DFT results

AgCuSe (C2/m) by r2SCAN meta-GGA → states at the Fermi level per eV per atom of its element (Ag 4d) 0.013, states at the Fermi level per eV per atom of its element (Cu 3d) 0.031, states at the Fermi level per eV per atom of its element (Se 4p) 0.063
Ni12Ga3Ge (P4/mmm) by r2SCAN meta-GGA → magnetic moment 0.21 μB/atom
Ca2OsBiO6 (R-3), -1% biaxial strain in the (0001) plane by r2SCAN meta-GGA → largest spin moment on one atom 2.137 μB, median energy of the optical transitions 5.237 eV, energy relative to the unstrained cell 2.708 meV/atom, mean in-plane stress, positive in tension -2.926 GPa
Zr-Nb-Mo compound ZrNb₂Mo₂ (Cmcm, orthorhombic), (001) slab, film thickness 7.0 Å by DFT (PBEsol) → computed band gap 0.00 eV
Ba-Cu-Bi compound BaCu₂Bi₄ (Cmmm, orthorhombic) by r2SCAN+D3(BJ) → volume 27.9 Å³/atom
B₇N₄P₃ (Cm, monoclinic), nanosheet, 1 ML by rVV10 → cleavage energy 0.37 J/m2
Sc-Co-Pd compound Sc₄CoPd₃ (P4/mmm, tetragonal) by r2SCAN meta-GGA (remark: metallic, and in good metals electrons carry most of the heat) → bulk over shear modulus 2.55, longitudinal sound speed 5.12 km/s, transverse sound speed 2.60 km/s, mean sound speed 2.91 km/s, Debye temperature 335 K, minimum lattice thermal conductivity 0.86 W/(m K)
Ge₂SbTe₂Se (Pm, monoclinic) by HISS+SOC (remark: doubtful: it includes the strain energy of another functional's geometry) → energy of mixing from Ge2SbSe3 and Ge2SbTe3 in the P21/m structure 5.198 meV/atom
Sc₂S₃ (scandium sulfide) (C2/m, monoclinic), Mg_Sc defect, Wyckoff position 2d (0, 0.5, 0.5) by r2SCAN with HSE06 band edges → transition level above valence band (0/-1) 0.02 eV, transition level below conduction band (0/-1) 1.90 eV
Cs3K2AgSb2 (R-3m), -1.5% biaxial strain in the (0001) plane by DFT (PBEsol) (remark: without LO-TO splitting) → highest zone-center phonon 181 cm-1
LiSn₂F₅ (lithium tin fluoride) (Cc, monoclinic) by r2SCAN shifted to the HSE06 gap → onset of direct absorption at 1 per μm 4.64 eV, computed onset above band gap 0.45 eV, onset of direct absorption at 10 per μm 4.84 eV, direct absorption at 589 nm 0.00 per μm, efficiency of an ideal solar cell 0.5 μm thick by direct absorption 0.0 %
Ag-Ga compound AgGa₇ (Fm-3m, cubic) by r2SCAN meta-GGA (remark: metallic, and in good metals electrons carry most of the heat) → bulk over shear modulus 6.93, longitudinal sound speed 3.33 km/s, transverse sound speed 1.16 km/s, mean sound speed 1.32 km/s, Debye temperature 151 K, minimum lattice thermal conductivity 0.46 W/(m K)
AgInGa (Pmmm) by r2SCAN meta-GGA → states at the Fermi level per eV per atom of its element (Ag 4d) 0.055, states at the Fermi level per eV per atom of its element (In 5s) 0.060, states at the Fermi level per eV per atom of its element (In 5p) 0.34, states at the Fermi level per eV per atom of its element (Ga 4s) 0.089, states at the Fermi level per eV per atom of its element (Ga 4p) 0.29
ZrRhGa (P-62m), (10-10) surface, ending in half a plane of Ga over ZrRhGa by r2SCAN meta-GGA → work function 4.28 eV
LaWBO6 (P21) by r2SCAN+U → shear modulus 40 GPa, Young's modulus 107 GPa
Y-Pd-In-Sn compound Y₂Pd₄InSn₃ (P-4m2, tetragonal) by r2SCAN meta-GGA → interband ε2 (0.5 eV) 55, interband ε2 (0.75 eV) 32, interband ε2 (1 eV) 23, interband ε2 (1.25 eV) 17, interband ε2 (1.5 eV) 13, interband ε2 (2 eV) 10
L12 VIr₃ by r2SCAN meta-GGA → elastic constant (C11) 582 GPa, elastic constant (C12) 233 GPa, elastic constant (C44) 285 GPa
non-crystalline 74.5ZnO–19.1SnO₂–6.4In₂O₃ (mol%) by r2SCAN+rVV10 (remark: a learned potential made the glass) → Cahill-Pohl minimum thermal conductivity at 300 K 0.95 W/(m K), Cahill-Pohl minimum thermal conductivity at high temperature 1.1 W/(m K), longitudinal speed of sound 5.14 km/s, transverse speed of sound 2.54 km/s
HgZn₃Se₂Te₂ (P3m1, trigonal) by SevenNet-0+D3(BJ) (machine-learned potential) → elastic constant C44 10.70 GPa, Poisson's ratio (Hill average) 0.390, longitudinal speed of sound in a polycrystal 3.294 km/s, transverse speed of sound in a polycrystal 1.401 km/s, elastic Debye temperature 157.4 K
Sr4AgN (P21/c) by r2SCAN meta-GGA → resistivity times mean free path along worst axis 48.1 ×10⁻¹⁶ Ω m²
Rb₄B₉S₉ (010) (P-1, triclinic), top layer Rb₃S, then S, from the bulk band edges by r2SCAN meta-GGA → surface electron affinity 1.36 eV
TlPbGaS3 (Cmcm) by r2SCAN+rVV10 → nearest neighbours (Ga–S) 2.24 Å, nearest neighbours (Pb–S) 2.94 Å, nearest neighbours (Tl–S) 3.22 Å
C7H8AuBrN2 (P-1) by r2SCAN+rVV10 → volume 11.1 Å³/atom [expt.: volume 11.68 Å³/atom (100 K, diffraction)]
FeScF₅ (iron scandium fluoride) (P2₁/c, monoclinic) by r2SCAN+U shifted to the HSE06 gap → refractive index at 589 nm (nearly perpendicular to the ab plane) 1.49, refractive index at 589 nm (along b) 1.51, refractive index at 589 nm (at 5° from a) 1.51